In3Al2N5 [I-4m2, No. 119] by r2SCAN meta-GGA => lowest optical phonon frequency at Γ (imaginary shown as negative) 88.13 cm-1, mean coefficient of linear thermal expansion at T = 300 K 2.918 ppm/K, Grüneisen parameter at 300 K 0.651, heat capacity C_p at 300 K 178.9 J/(mol K), entropy S at T = 298.15 K 181.7 J/(mol K)
tetrarooseveltite (BiAsO4) by PET-OMAD-S (machine-learned potential) => lowest optical phonon frequency at Γ (imaginary shown as negative) 80.16 cm-1, mean coefficient of linear thermal expansion at T = 300 K 9.682 ppm/K, Grüneisen parameter at 300 K 1.505, heat capacity C_p at 300 K 117.48 J/(mol K), entropy S at T = 298.15 K 134.58 J/(mol K); vs measured: BiAsO4 (phase not stated): heat capacity 121.12 J/(mol K) (298.15 K), standard entropy 168.07 J/(mol K) (298.15 K)
CuInSTe [I212121, No. 24] by r2SCAN meta-GGA => lowest optical phonon frequency at Γ (imaginary shown as negative) 58.20 cm-1, mean coefficient of linear thermal expansion at T = 300 K 8.873 ppm/K, Grüneisen parameter at 300 K 1.018, heat capacity C_p at 300 K 95.52 J/(mol K), entropy S at T = 298.15 K 155.92 J/(mol K)
Ag3In [P-6m2, No. 187] by r2SCAN meta-GGA => lowest optical phonon frequency at Γ (imaginary shown as negative) 51.11 cm-1, mean coefficient of linear thermal expansion at T = 300 K 24.91 ppm/K, linear thermal expansivity normal to the c-axis at 300 K 30.08 ppm/K, c-axis coefficient of thermal expansion (CTE) at 300 K 14.58 ppm/K, Grüneisen parameter at 300 K 2.867, heat capacity C_p at 300 K 105.04 J/(mol K); vs measured: Ag3In (alloy, P63/mmc): linear thermal expansion coefficient 18.63 10⁻⁶/K (343 to 523 K, thermomechanical analysis)
MgCN2 [R-3m, No. 166] by r2SCAN meta-GGA => lowest optical phonon frequency at Γ (imaginary shown as negative) 265.2 cm-1, mean coefficient of linear thermal expansion at T = 300 K 10.31 ppm/K, linear thermal expansivity normal to the c-axis at 300 K 14.03 ppm/K, c-axis coefficient of thermal expansion (CTE) at 300 K 2.869 ppm/K, Grüneisen parameter at 300 K 1.244, heat capacity C_p at 300 K 64.56 J/(mol K)
TaRh [P4/mmm, No. 123] by PET-OMAD-S (machine-learned potential) => lowest optical phonon frequency at Γ (imaginary shown as negative) 140.4 cm-1, mean coefficient of linear thermal expansion at T = 300 K 9.561 ppm/K, linear thermal expansivity normal to the c-axis at 300 K 9.262 ppm/K, c-axis coefficient of thermal expansion (CTE) at 300 K 10.16 ppm/K, Grüneisen parameter at 300 K 2.591, heat capacity C_p at 300 K 48.94 J/(mol K)
RuSi [P4/nmm] by DFT (PBEsol) => lowest optical phonon frequency at Γ (imaginary shown as negative) 146.7 cm-1, mean coefficient of linear thermal expansion at T = 300 K 5.906 ppm/K, Grüneisen parameter at 300 K 1.443, heat capacity C_p at 300 K 43.92 J/(mol K), entropy S at T = 298.15 K 47.68 J/(mol K)
Pd5Al3 [Cmmm] by r2SCAN meta-GGA => lowest optical phonon frequency at Γ (imaginary shown as negative) 49.09 cm-1, mean coefficient of linear thermal expansion at T = 300 K 11.85 ppm/K, Grüneisen parameter at 300 K 2.323, heat capacity C_p at 300 K 192.08 J/(mol K), entropy S at T = 298.15 K 256.56 J/(mol K)
Rh2As [Fm-3m, No. 225] by DFT (PBEsol) => lowest optical phonon frequency at Γ (imaginary shown as negative) 223.6 cm-1, mean coefficient of linear thermal expansion at T = 300 K 7.772 ppm/K, Grüneisen parameter at 300 K 1.994, heat capacity C_p at 300 K 71.25 J/(mol K), entropy S at T = 298.15 K 90.54 J/(mol K)
BaMgSi [Pnma, No. 62] by PET-OMAD-S (machine-learned potential) => lowest optical phonon frequency at Γ (imaginary shown as negative) 60.07 cm-1, mean coefficient of linear thermal expansion at T = 300 K 14.37 ppm/K, Grüneisen parameter at 300 K 1.012, heat capacity C_p at 300 K 71.73 J/(mol K), entropy S at T = 298.15 K 106.86 J/(mol K)
NbW [Cmmm, No. 65] by DFT (PBEsol) => lowest optical phonon frequency at Γ (imaginary shown as negative) 169.9 cm-1, mean coefficient of linear thermal expansion at T = 300 K 5.406 ppm/K, Grüneisen parameter at 300 K 1.704, heat capacity C_p at 300 K 48.10 J/(mol K), entropy S at T = 298.15 K 63.02 J/(mol K)
W2IrRu [P4/mmm, No. 123] by DFT (PBEsol) => lowest optical phonon frequency at Γ (imaginary shown as negative) 109.3 cm-1, mean coefficient of linear thermal expansion at T = 300 K 6.291 ppm/K, Grüneisen parameter at 300 K 2.385, heat capacity C_p at 300 K 98.80 J/(mol K), entropy S at T = 298.15 K 142.12 J/(mol K)
Hf2N2O [I4/mmm] by DFT (PBEsol) => lowest optical phonon frequency at Γ (imaginary shown as negative) 170.7 cm-1, mean clamped-ion dielectric constant 5.417, heat capacity C_p at 300 K 93.45 J/(mol K), entropy S at T = 298.15 K 104.70 J/(mol K), static refractive index n(0) averaged over directions 2.327, birefringence (n_e − n_o) -0.438
W2MoSi6 [C222] by DFT (PBEsol) => lowest optical phonon frequency at Γ (imaginary shown as negative) 155.9 cm-1, mean coefficient of linear thermal expansion at T = 300 K 6.870 ppm/K, Grüneisen parameter at 300 K 1.792, heat capacity C_p at 300 K 193.32 J/(mol K), entropy S at T = 298.15 K 191.70 J/(mol K)
Ba2AgO2F [R-3m, No. 166] by PET-OMAD-S (machine-learned potential) => lowest optical phonon frequency at Γ (imaginary shown as negative) 44.13 cm-1, mean coefficient of linear thermal expansion at T = 300 K 19.29 ppm/K, Grüneisen parameter at 300 K 1.646, heat capacity C_p at 300 K 139.20 J/(mol K), entropy S at T = 298.15 K 213.24 J/(mol K)
BeCd2STe2 [Cm, No. 8] by PET-OMAD-S (machine-learned potential) => lowest optical phonon frequency at Γ (imaginary shown as negative) 45.39 cm-1, mean coefficient of linear thermal expansion at T = 300 K 7.262 ppm/K, Grüneisen parameter at 300 K 0.776, heat capacity C_p at 300 K 137.46 J/(mol K), entropy S at T = 298.15 K 222.54 J/(mol K)